DFT results

formula & symmetry & theory & net moment [μB/atom] & observed \\
\hline
tetragonal manganese monoboride & I4₁/amd & AM05 & 0.9 & MnB (Pnma): net moment = 0.92 μB/atom (at 10 K, by vibrating-sample magnetometry, on a single crystal) \\